1. F7 Pu1 Rb3 in Cm: r2SCAN+U cell volume per atom 21.3 Å³/atom
2. Fe1 Sc1 Zr1 in C2/m: r2SCAN with spin–orbit coupling Zr orbital moment for magnetization along the b axis -0.005 μB
3. sodalite-type Li4Be3(PO4)3Cl: r2SCAN (remark: signs depend on the cell's orientation) electronic EO coefficient r41^el -0.32 pm/V
4. In1 Pt2 Te3 in P-3m1: HSE06 (remark: doubtful: it includes the strain energy of another functional's geometry) formation enthalpy -0.31 eV per atom
5. Cd3 Ge3 O12 Sc2 in Ia-3d: r2SCAN n(Ge 4p) per atom summed over filled states 1.0, centre of gravity of the occupied Ge 4p states with respect to the top of the valence band -3.57 eV, n(O 2p) per atom summed over filled states 5.1, centre of gravity of the occupied O 2p states with respect to the top of the valence band -2.03 eV
6. clinopyroxene magnesium metagermanate: r2SCAN specific heat c at room temperature 0.621 J/g·K
7. 8H-zinc(II) sulfide: r2SCAN min. optical phonon freq. at Γ (imag. as negative) 33.99 1/cm, ε∞ (isotropic average) 5.420, polarization-averaged long-wavelength refractive index 2.328, Δn (ne − no) 0.006 [measured: ZnS (F-43m): refractive index = 2.364 (at 600 nm, minimum deviation in a prism); ZnS (phase not stated): electronic permittivity = 5.14 (298 K); ZnS (wurtzite, P63mc): size of the birefringence = 0.004 (single crystal, at 1400 nm)]
8. Cs3 Ir1 K2 O6 in C2/m: r2SCAN Ir-projected spin moment magnitude from a calculation with spin-orbit coupling 0.70 μB, total spin magnetic moment with spin-orbit coupling 1.85 μB per formula unit
9. Yb1 Zn2 in Imma: r2SCAN net spin moment 0.00 μB per atom
10. Ag2MnSnTe4 in I-42m: r2SCAN+rVV10 bulk modulus B 44 GPa
11. Cd3 O4 Rb2 in C2/c: r2SCAN formation enthalpy -1.25 eV per atom
12. Sr2ZnSi3 in Fmmm: r2SCAN bulk modulus B 62 GPa
13. anhydrous calcium tartrate in C2221: r2SCAN shifted to the HSE06 gap n∞ 1.65, high-frequency dielectric constant 2.72, n at 589 nm 1.67, birefringence in the long-wavelength limit 0.152, birefringence at 589 nm 0.161, νd 61
14. N4 Nb2 Th1 in Cmcm, v_N^{×} center, N-rich chemical potentials: r2SCAN energy of formation 2.84 eV
15. O1 Rb3 Se3 V1 in Pnma: r2SCAN+rVV10 net spin moment 0.00 μB per atom
16. CdZn3Au2Ga2S8 in P1: r2SCAN cell volume per atom 21.2 Å³/atom